geikielite (MgTiO3) [R-3], +3% biaxial strain in the (11-20) plane, other dimensions held by DFT-HSE06 -> theoretical E$_g$ (direct) 5.136 eV [lab value: unstrained MgTiO3 (R-3): band gap = 3.7 eV (298 K)]
tetragonal ordered Mg$_{0.5}$Zn$_{0.5}$O [P4/nmm], +3% strain along [100], no Poisson relaxation by revM11 -> theoretical E$_g$ (direct) 10.43 eV [lab value: Mg0.5Zn0.5O (alloy, P63mc): band gap = 4.5 eV (film)]
monoclinic aluminium tantalate [P2/c] by DD-RSH-CAM -> theoretical E$_g$ (direct) 6.805 eV
trigonal CdGeIn$_2$O$_5$ [P3m1] by r²SCAN+rVV10 -> theoretical E$_g$ (direct) 1.205 eV
trigonal Ta$_2$Ag$_2$MgBaO$_8$ [P$\bar{3}$] by DFT-PBEsol -> theoretical E$_g$ (direct) 2.664 eV
tetragonal GaCuMg$_2$Se$_4$ [I$\bar{4}$] by DFT-HSE06 -> theoretical E$_g$ (direct) 2.243 eV, median energy of optical transitions 6.779 eV
LiAlO2 [P41212] by Hartree-Fock -> theoretical E$_g$ (direct) 15.19 eV
3R-molybdenum diselenide [R3m] by HSE06+D3 -> theoretical E$_g$ (direct) 2.038 eV, directionally averaged hole effective mass (harmonic mean) 0.880 m_0 [lab value: MoSe2 (P63/mmc): smallest direct gap = 1.42 eV (bulk), hole mass = 0.6 m_e (monolayer, 80 K, micro-ARPES)]
rhombohedral IrRbS$_2$ [R$\bar{3}$m] by GW (G₀W₀@r²SCAN) -> theoretical E$_g$ (direct) 2.257 eV
tetragonal BVO$_4$ [I4$_1$/amd], lattice parameters set to BTaO$_4$ values by DFT-r2SCAN -> theoretical E$_g$ (direct) 0.991 eV
trigonal ZnCdMg$_2$S$_4$ [P3m1], +2.4% isotropic strain within the (0001) plane by DFT-HSE06 -> theoretical E$_g$ (direct) 3.039 eV, directionally averaged hole effective mass (harmonic mean) 0.759 m_0, strain energy 8.356 meV per atom, mean biaxial stress (tension positive) 2.539 GPa
monoclinic SrBaGe$_2$Se$_4$ [P2/m] by DFT-HSE06 -> theoretical E$_g$ (direct) 1.953 eV